Simulation summary

Calculations on TiNbAu (P4/nmm) with r2SCAN (remark: metallic, and in good metals electrons carry most of the heat) yield an electronic thermal conductivity κ_e at 300 K estimated using the Wiedemann-Franz law of 26 W m⁻¹ K⁻¹, a B/G ratio of 3.00, a v_l of 4.61 km s⁻¹, a v_t of 2.21 km s⁻¹, an average sound velocity of 2.49 km s⁻¹, a θ_Debye of 287 K and a lower limit of lattice thermal conductivity of 0.75 W m⁻¹ K⁻¹. With HSE06, we obtain for CuInAl3GaO8 (R3m) (-1% biaxial strain in the (0001) plane) a calculated VBM–CBM gap of 1.56 eV. With r2SCAN, we obtain for rhombohedral Ca₄GeO₆ (R3̄c, no. 167) a ΔH_f of -2.87 eV per atom. With PET-OMat-S (machine-learned potential), we obtain for orthorhombic ZrCoZn (Imma, no. 74) a V/N of 15.1 Å³ per atom. Calculations on trigonal Er₂CI₂ (P3̄m1, no. 164) with r²SCAN+rVV10 shifted to the HSE06 gap yield a zero-frequency electronic refractive index of 2.78, a clamped-ion dielectric permittivity ε(∞) of 7.74, a refractive index at 589 nm of 2.71, a long-wavelength birefringence of 0.291, a 589 nm birefringence of 0.127 and an E_onset (direct absorption, α = 1/μm) of 1.62 eV. With r2SCAN, we obtain for monoclinic lanthanum fluoride molybdate (LaMoO₄F) (P2₁/c, no. 14) a 5d-projected electron count per La site in the occupied bands of 1.0, a normalized first moment of the occupied La 5d projected density of states about the VBM of -2.60 eV, a 4f-projected electron count per La site in the occupied bands of 0.2, a normalized first moment of the occupied La 4f projected density of states about the VBM of -1.65 eV, a 4d-projected electron count per Mo site in the occupied bands of 3.4 and a normalized first moment of the occupied Mo 4d projected density of states about the VBM of -3.40 eV. Calculations on orthorhombic Ag₁₄AuTe (Amm2, no. 38) with r2SCAN yield a Bader partial charge averaged over Ag sites of 0.03 e, a Bader partial charge averaged over Au sites of -0.39 e and a Bader partial charge averaged over Te sites of -0.01 e. With r²SCAN+U, we obtain for monoclinic V₄O₉ (C2/m, no. 12) a Bader partial charge averaged over V sites of 2.24 e and a Bader partial charge averaged over O sites of -1.00 e. Calculations on the Se_P defect in orthorhombic Ba₂In₅P₅ (Pnma, no. 62) (site 4c at 0.38 0.25 0.51, in the growth that favours it most) with r²SCAN+rVV10 with HSE06 band edges yield a defect formation energy of the +1 charge state for E_F at the valence band edge of 0.64 eV, a defect formation energy of the 0 charge state for E_F at the valence band edge of 1.48 eV and a defect formation energy of the -1 charge state for E_F at the valence band edge of 2.60 eV. With r2SCAN, we obtain for Ba3CrN3 (P63/m) an rms displacement of Ba along c at 298 K of 0.098 angstrom, an rms displacement of Ba perpendicular to c at 298 K of 0.110 angstrom, an rms displacement of Cr along c at 298 K of 0.086 angstrom, an rms displacement of Cr perpendicular to c at 298 K of 0.098 angstrom, an rms displacement of N along c at 298 K of 0.116 angstrom and an rms displacement of N perpendicular to c at 298 K of 0.115 angstrom. Calculations on H vacancy in C24H18Cu2I2N4O3 (C2) (site 4c at 0.13 0.89 0.68) with r²SCAN+rVV10 with HSE06 band edges (remark: further charges may be stable) yield a zero-phonon line for electron capture in charge state 0 of 1.31 eV, a d_FC (electron capture, initial charge state 0) of 0.37 eV, a mean phonon energy ħω for electron capture at q = 0 of 107 meV, a classical energy barrier to non-radiative electron capture by the defect in charge state 0 of 0.59 eV, a peak emission energy E_em for electron capture at charge 0 (if radiative) of 0.94 eV and a PL FWHM (300 K, electron capture, initial charge 0) of 0.48 eV. Calculations on tetragonal FeSn₂Te₂F₂ (P4̄m2, no. 115) with r2SCAN yield a hole effective mass m_h* in the (001) plane of 2.4 m_0 and a hole effective mass along the c axis of 6.0 m_0. With r²SCAN+rVV10, we obtain for LaCeH2I4 (P-6m2) a ΔH_f of -1.46 eV per atom. Calculations on orthorhombic Hf₅Nb₃ (Pmma, no. 51) with r2SCAN yield a ΔH_f of 0.04 eV per atom. Calculations on Sr2ZnSbN (P21/m) with r2SCAN yield a r2SCAN+rVV10 band gap at 300 K of 0.57 eV. With r2SCAN, we obtain for LaV3O9 (P21/m) a V_zz at the La nucleus of -7.22 ×10²¹ V/m², an asymmetry parameter of the electric field gradient at La of 0.02, a La quadrupolar coupling magnitude of 36.0 MHz and a highest zero-field quadrupole resonance frequency of the La nuclei of 7.71 MHz. Calculations on PdO2F (C2221) (on the lattice of NiO2F) with PBEsol yield a density of states N(E) averaged over approximately E_F ± 0.2 eV of 0.384 states/eV per atom. Calculations on CsHg2F7 (Cmmm) with r²SCAN+rVV10 yield a layer thickness between outermost atomic planes of 4.75 angstrom, a lattice strain on going from bulk to free-standing monolayer of -1.0 %, a stacking period per layer in the parent crystal of 6.41 angstrom and a shortest interatomic distance between layers of 2.51 angstrom. With r2SCAN, we obtain for Sr3Rh4Ge4 (Immm) a Bader volume averaged over Sr sites of 18.2 Å³, a Bader volume averaged over Rh sites of 23.2 Å³ and a Bader volume averaged over Ge sites of 20.8 Å³. With PET-OMat-S (machine-learned potential), we obtain for trigonal MgCdHgS₃ (P3m1, no. 156) a V/N of 25.4 Å³ per atom. Calculations on tetragonal potassium uranate (K₂UO₄) (I4/mmm, no. 139) with r²SCAN+D3(BJ) yield a V/N of 17.5 Å³ per atom. Experimentally, it has a volume of 17.62 Å³/atom (diffraction). Calculations on cubic ZnMnCr₄Te₈ (F4̄3m, no. 216) with r²SCAN+rVV10 yield a size of the spin moment per manganese atom with spin-orbit interaction included of 4.24 μ_B, a size of the spin moment per chromium atom with spin-orbit interaction included of 3.21 μ_B and a net spin moment μ_S from a spin-orbit calculation of 17.03 μB per formula unit. With SevenNet-l3i5 (machine-learned potential), we obtain for CsAgO2 (C2/c) a lowest zone-center optical phonon frequency (negative if imaginary) of 46.25 1/cm. Calculations on tetragonal Pt₂MnAl (P4/mmm, no. 123) with r2SCAN yield an interband ε_2 at 3 eV of 19 and an interband ε_2 at 5 eV of 7.0.